r2SCAN run on KBeP (No. 62) finished: B_0 = 30 GPa
r2SCAN with HSE06's shift run on amorphous Ti50Zr50 oxide (remark: a learned potential made the glass) finished: theoretical optical gap E_opt from Tauc extrapolation = 4.260 eV, refractive index at 633 nm = 2.304
DD-RSH-CAM run on SrCuSbOSe2 (No. 11), O vacancy (remark: further charges may be stable) finished: E(0/2+) - E_VBM = 0.50 eV, E_CBM - E(0/2+) = 1.61 eV
PBEsol run on ordered CdGeP0.5As0.5Bi (No. 1), P1 ordered phase, 67% dissimilar pairs finished: volume per atom = 28.2 Å³ per atom
r2SCAN with HSE06 band edges run on Ca(SCN)2 (C2/c), Ca vacancy finished: E_ZPL (electron capture, initial charge -1) = 2.86 eV, Franck-Condon shift d_FC for capture of an electron by a center of charge -1 = 0.85 eV, ⟨ħω⟩ (e⁻ capture, initial q = -1) = 57 meV, classical electron capture barrier ΔE_b (initial charge -1) = 1.20 eV, E_em (radiative e⁻ capture, initial charge -1) = 2.02 eV, free-to-bound emission linewidth at 300 K (electron capture in charge state -1) = 0.58 eV
optB88-vdW run on WRuRhPt (Pmmm) finished: formation enthalpy = -0.19 eV per atom
r2SCAN run on Ti (P6/mmm) finished: min. optical phonon freq. at Γ (imag. as negative) = 153.8 cm-1, phonon-limited basal-plane resistivity at 300 K = 57.78 μΩ-cm, e-ph resistivity at 300 K (I ∥ c) = 54.84 μΩ-cm, electron-phonon coupling parameter = 0.368, electron mean free path λ (300 K) = 3.704 nm [observed: Ti (P63/mmc): resistivity = 45.35 μΩ cm (single crystal, in the basal plane, 273 K), electron–phonon coupling constant = 0.38 (empirical, from tunnelling, Tc and specific heat); Ti (hexagonal, P63/mmc): resistivity = 48 μΩ cm (single crystal, along c, 298 K)]
r2SCAN run on Zr2Cr30P19 (P-6) finished: formation enthalpy = -0.49 eV per atom
r2SCAN run on SrAg2O4 (No. 88) finished: maximum phonon wavenumber = 646 cm-1, highest LO phonon frequency at Γ = 646 cm-1, centroid of the phonon DOS = 318 cm-1, Debye temperature from the mean phonon frequency = 611 K, max. phononic bandgap width = 77 cm-1, zero-point energy (ZPE) = 59.2 meV atom⁻¹
r2SCAN run on Y3Ge2Si2 (No. 12) finished: Si–Si nearest-neighbor distance = 2.40 Å, Ge–Si nearest-neighbor distance = 2.42 Å, Y–Si nearest-neighbor distance = 2.92 Å
r2SCAN+rVV10 run on CePdI6 (No. 162) finished: mean Bader effective charge Q_B of Ce = 1.82 e, mean Bader effective charge Q_B of Pd = 0.29 e, mean Bader effective charge Q_B of I = -0.35 e
SevenNet-l3i5 (machine-learned potential) run on AgZnSO4F (No. 15), lattice fixed to that of NaZnSO4F finished: min. optical phonon freq. at Γ (imag. as negative) = 20.45 cm-1